DFT results

1. Mg2Zn2Mo5N9 (R3m): PBEsol, at 300 K with vibrations volume at 300 K with vibrations by PBEsol 9.93 Å³ per atom
2. FeF2 (I-42d): r2SCAN+U volume 25.5 Å³ per atom [experimental value: FeF2 (P42/mnm): volume = 12.16 Å³/atom (diffraction)]
3. AlLuNi₄ (Cmmm, No. 65): r2SCAN density 8.99 g/cm³, energy above competing phases -8 meV/atom, cohesive energy 4.93 eV/atom, states at Fermi level 0.48 per eV per atom
4. CGe (R3̄m, No. 166): HSE06@PBE calculated band gap 1.14 eV
5. Ga₂LaPd₂ (I4/mmm, No. 139): PBE (remark: doubtful: it includes the strain energy of another functional's geometry) formation energy -0.79 eV per atom
6. F₁₆Pb₂Sn₄Zr (C2/c, No. 15): r2SCAN+rVV10 volume 15.9 Å³ per atom
7. AlBP₂ (P4̄m2, No. 115), -0.75% (110) biaxial strain: LDA lowest optical phonon at the zone centre (negative if imaginary) 186.6 cm⁻¹
8. PdPtSi₂ (Pmn2₁, No. 31): r2SCAN net magnetic moment 0.00 μB per atom
9. Co₂LiO₄ spinel: r2SCAN+rVV10 density 5.09 g/cm³, energy above competing phases -32 meV/atom, cohesive energy 4.85 eV/atom, states at Fermi level 0.58 per eV per atom
10. RbSb₃Te₅ (Pnma, No. 62): r2SCAN+rVV10 formation energy -0.34 eV per atom
11. FHg (I4/mmm, No. 139): HSE06 calculated band gap 2.16 eV
12. ordered GaSe₀.₇₅S₀.₂₅ (P3m1, No. 156): vdW-DF hole mass (harmonic mean over directions) 0.272 m_e
13. HgNi (Pm3̄m, No. 221), compare: mixture: RPBE band gap in RPBE 0.00 eV
14. TiW₇ (P4̄m2, No. 115): PBEsol density 17.45 g/cm³, mean distance to the nearest neighbour 2.582 Å, lattice constant a 5.042 Å, lattice constant c 4.996 Å, mean distance from the Ti site to its 14 nearest neighbours 2.920 Å
15. Si_(1−x)Ge_x (x = 45%) doped with 10^19.5 cm⁻³ Ga and grown at 600 °C: r2SCAN log10 of the holes per cm³ 19.50, acceptor level 0.0257 eV, log10 of the solubility per cm³ 20.27, supersaturation -0.295 eV
16. BMgPbPd₆ (P4/nmm, No. 129): a learned potential, quasi-harmonic to first order, on a structure that the potential relaxed and DFT didn't mean linear thermal expansion at 300 K by a learned potential 11.6 10⁻⁶/K, mean linear thermal expansion from 300 to 1000 K by a learned potential 12.2 10⁻⁶/K, mean Grüneisen parameter at 300 K by a learned potential 2.12, thermal pressure coefficient at 300 K by a learned potential 5.43 MPa/K, thermal expansion along a at 300 K by a learned potential 11.6 10⁻⁶/K, thermal expansion along b at 300 K by a learned potential 11.6 10⁻⁶/K
17. Mo (Im-3m), +0.8% biaxial strain in the (001) plane: PW91 density of states within about 0.2 eV of the Fermi level 0.650 states/eV per atom, mean Fermi velocity 7.631 10⁵ m/s, Drude plasma energy (mean over directions) 8.456 eV, Drude plasma energy (in the basal plane) 8.442 eV, Drude plasma energy (along c) 8.484 eV, resistivity times mean free path, ρλ (mean over directions) 6.122 10⁻¹⁶ Ω m² [experimental value: Mo (Im-3m): product of resistivity and mean free path = 6.2 10⁻¹⁶ Ω m² (film, 295 K, by Fuchs' model, Fuchs-Sondheimer fit of resistivity against thickness); unstrained Mo (Im-3m): plasma energy = 7.5 eV, plasma energy = 7.2 eV (295 K, Drude fit)]
18. TiW (Cmmm), (010) surface, 6.8 Å film: PBE mean distance to the nearest neighbour 2.702 Å, distance between the film's outermost nuclei 4.602 Å, shortest distance between two atoms 2.659 Å
19. MgPb₃Se₄ (Pm3̄m, No. 221): PBE (remark: doubtful: it includes the strain energy of another functional's geometry) formation energy -0.72 eV per atom
20. 3R-In₂S₄Zn: DD-r2SCANH with spin-orbit coupling excess of the least direct gap over the band gap by DD-r2SCANH 0.00 eV
21. tetragonal F₂Sn: rev-vdW-DF2 net magnetic moment 0.00 μB per atom
22. LiIrIn2 (Fm-3m): BLYP density of states within about 0.2 eV of the Fermi level 0.458 states/eV per atom, mean Fermi velocity 7.634 10⁵ m/s
23. Li₂Se (P4₂/mnm, No. 136): r2SCAN+rVV10 density 2.47 g/cm³, energy above competing phases 124 meV/atom, cohesive energy 3.28 eV/atom [experimental value: Li2Se (Fm-3m): density = 2.91 g/cm³, cohesive energy = 3.34 eV per atom (heats of formation)]
24. Cu₃KNa₂P₂ (R3̄m, No. 166): r2SCAN+rVV10 largest Brillouin figure n⁷p²/ρv 11826.6 10⁻⁹ m² s/kg, change of the mean refractive index with pressure 67.38 10⁻³ per GPa, largest stress-optic coefficient 59.53 per TPa, largest acousto-optic figure of merit for longitudinal sound 393.4 10⁻¹⁵ s³/kg
25. HfMoN (P3m1, No. 156): PBE density of states within about 0.2 eV of the Fermi level 0.306 states/eV per atom, mean Fermi velocity 5.783 10⁵ m/s
26. NbOs₃ (P6₃/mmc, No. 194): PBEsol, quasi-harmonic to first order mean linear thermal expansion at 300 K by PBEsol 6.8 10⁻⁶/K, mean linear thermal expansion from 300 to 1000 K by PBEsol 7.2 10⁻⁶/K, mean Grüneisen parameter at 300 K by PBEsol 2.55
27. MgZn2O3 (P3m1), neutral O interstitial, 36-atom cell, from the pure elements: PBEsol formation energy 1.29 eV
28. ordered Sn₀.₁₂₅Si₀.₃₇₅Ge₀.₅ (P4̄m2, No. 115), ε = +1.6% along [001], all other strain components zero: PBE lowest optical phonon at the zone centre (negative if imaginary) 55.36 cm⁻¹
29. B₃BiCd₄O₁₀ (Cm, No. 8): r2SCAN volume 12.2 Å³ per atom [experimental value: volume = 12.21 Å³/atom (293 K, diffraction)]
30. CeCo₁₁Os (Imm2, No. 44): PBE volume 12.6 Å³ per atom
31. Mo2Se3Te (P3m1), at 4 GPa: PBE calculated band gap 0.47 eV [experimental value: Mo2Se3Te (alloy, P63/mmc): optical gap = 1.42 eV (1 layer, photoluminescence peak)]
32. BePt₃ (P4/mmm, No. 123): r2SCAN net magnetic moment 0.00 μB per atom